First-principles data

* hexagonal Cd$_{3}$P$_{3}$Pr (P6$_{3}$/mmc): HSE06 (remark: 4f levels left out) computed electronic band gap 0.98 eV
* Heusler CrRu$_{2}$Sn: r²SCAN C* 1, CIE 1976 lightness (L*) 81, CIELAB red–green component 0.00, colour coordinate b* 1, flat-surface absorptance averaged over the solar spectrum 42 %, visible light transmission (VLT) at 10 nm film thickness 12 %
* trigonal Cd$_{4}$Hf$_{6}$N$_{3}$Tl$_{2}$ (P3m1): r²SCAN crystallographic density D$_{x}$ 12.05 g/cm³, E$_{hull}$ (compound itself excluded from the hull) 34 meV atom⁻¹, cohesive energy per atom 4.86 eV/atom, DOS at E$_{F}$ 0.35 per eV per atom
* tetragonal AgGaMg$_{2}$Te$_{4}$ (I-4): DD-RSH-CAM with spin-orbit coupling computed smallest vertical gap relative to the band gap E$_{g}$, both from DD-RSH-CAM 0.00 eV
* tetragonal GeK$_{2}$O$_{4}$Sr (I-4): r²SCAN average Bader charge of K 0.84 e, average Bader charge of Sr 1.59 e, average Bader charge of Ge 2.38 e, average Bader charge of O -1.41 e
* orthorhombic O$_{20}$SiTi$_{9}$ (Cmmm): r2SCANh crystallographic density D$_{x}$ 4.29 g/cm³, E$_{hull}$ (compound itself excluded from the hull) 49 meV atom⁻¹
* rhombohedral F$_{6}$ReSr (R-3): optB88-vdW magnetization M 0.38 μB/atom
* hexagonal CeCuGe (P6$_{3}$/mmc): AM05 volume 19.6 Å3/atom; vs experiment: volume = 20.97 Å³/atom (diffraction)
* trigonal lanthanum fluoride (P-3c1), fluorine diffusing interstitially, ion charge: -1, path: the easiest: r2SCAN on a learned potential's paths activation energy for migration 0.08 eV
* monoclinic GaNiSc$_{4}$ (C2/c): r²SCAN average Bader charge of Sc 1.21 e, average Bader charge of Ni -2.28 e, average Bader charge of Ga -2.55 e
* monoclinic S$_{5}$V$_{2}$Zr (P2$_{1}$/m): r2SCAN+rVV10 crystallographic density D$_{x}$ 3.78 g/cm³, E$_{hull}$ (compound itself excluded from the hull) 56 meV atom⁻¹, cohesive energy per atom 5.31 eV/atom, DOS at E$_{F}$ 0.25 per eV per atom
* trigonal Cl$_{9}$Mn$_{2}$SrTl$_{3}$ (P-3m1): r2SCAN+U+rVV10 shortest Mn–Cl bond length 2.45 Å, shortest Sr–Cl bond length 2.81 Å, shortest Tl–Cl bond length 3.26 Å